DFT results

- (101)-oriented Ba3Y2O6 surface [I4/mmm, no. 139], film thickness 8.5 Å: vdW-DF3-opt1 calculated bandgap energy 2.60 eV
- Y2Ir2In [Immm], +1.5% biaxial strain in the (100) plane: HSE06 calculated bandgap energy 0.00 eV
- PbSbSe2I [C2/m, no. 12], at 4.5 GPa: HSE06 calculated bandgap energy 1.23 eV
- Sr2CoCuP2 [P-6m2, no. 187]: HSE06 calculated bandgap energy 0.08 eV
- ZnAlSbTe [Pmm2, no. 25]: HSE06 calculated bandgap energy 1.31 eV
- fcc cobalt metal: HSE06 calculated bandgap energy 0.00 eV [experiment: band gap = 0 eV (A1, metallic, no gap)]
- WNi3Zn2 [P4/mmm, no. 123]: rev-vdW-DF2 calculated bandgap energy 0.00 eV
- K5PdO2I [P4/mmm, no. 123]: HSE06 calculated bandgap energy 1.62 eV
- C4H5BrN2O [P-1, no. 2], at 3 GPa: TASK calculated bandgap energy 4.19 eV
- LaBi5O9 [Cm]: r2SCAN calculated bandgap energy 1.67 eV
- Ti3Mo2, slab cut parallel to the (0001) plane, film thickness ~9 Å, {111}-oriented with respect to the parent cubic axes: HSE06 calculated bandgap energy 0.00 eV
- CH3Cl [Cmc21]: revM11 calculated bandgap energy 12.63 eV
- V3WSi2C6 [P3m1, no. 156], P3m1-ordered, unlike-pair fraction 17%: PBEsol calculated bandgap energy 0.00 eV
- KTl3Br4 [Pm-3m, no. 221]: HSE06 calculated bandgap energy 2.85 eV
- Ti2InN MAX phase: OFR2 calculated bandgap energy 0.00 eV [experiment: band gap = 0 eV (Cr2AlC type, a metal, no gap)]
- SrSn2P2 [R-3m, no. 166]: HSE06 calculated bandgap energy 0.06 eV
- CuPt-ordered GaAlAs2: HSE06 calculated bandgap energy 1.72 eV
- Ba2WO5 [Pnma, no. 62]: r2SCAN calculated bandgap energy 3.21 eV [experiment: band gap = 3.9 eV (powder, UV-vis diffuse reflectance)]
- La2GaGe [Fm-3m, no. 225]: PBEsol calculated bandgap energy 0.00 eV
- CuCd2AlTe4 [I-4, no. 82]: DD-RSH-CAM with spin-orbit coupling calculated bandgap energy 1.94 eV
- NaAgSnCl6 [P-31c]: r²SCAN+rVV10 calculated bandgap energy 1.92 eV
- Ba4Nb3VO12 [Im-3m, no. 229]: HSE06 calculated bandgap energy 0.00 eV
- PbBiOsO6 [P-31c]: HSE06 calculated bandgap energy 0.00 eV
- AgCu2VSe4 [P-42m]: HSE06 calculated bandgap energy 1.62 eV
- Mg2Sn2Se3Te [Cm, no. 8], -2% equibiaxial strain in (100): CAM-B3LYP calculated bandgap energy 2.61 eV
- AlBO3 [Pna21]: DD-r²SCANH calculated bandgap energy 10.86 eV
- Al2MoO6 [P42/mnm, no. 136]: GW (G₀W₀@r²SCAN) calculated bandgap energy 2.49 eV
- GaAl4Sb5 [Imm2, no. 44]: HSE06 calculated bandgap energy 1.57 eV [experiment: Al0.8Ga0.2Sb (alloy, F-43m): band gap = 1.49 eV (300 K, cast ingot, p-type 8.6e17 to 2.8e18 cm-3, optical)]
- Cs2Al2P2S [C2/m], +1% biaxial strain in the (001) plane: HSE06 calculated bandgap energy 2.60 eV
- TlCuMg17Cd5S24 [P1]: r²SCANh calculated bandgap energy 1.77 eV
- rubidium niobate (RbNbO3) [P4mm, no. 99]: DD-r²SCANH calculated bandgap energy 4.22 eV
- Cs5As2Br2 [Cmce, no. 64]: HSE06 calculated bandgap energy 0.71 eV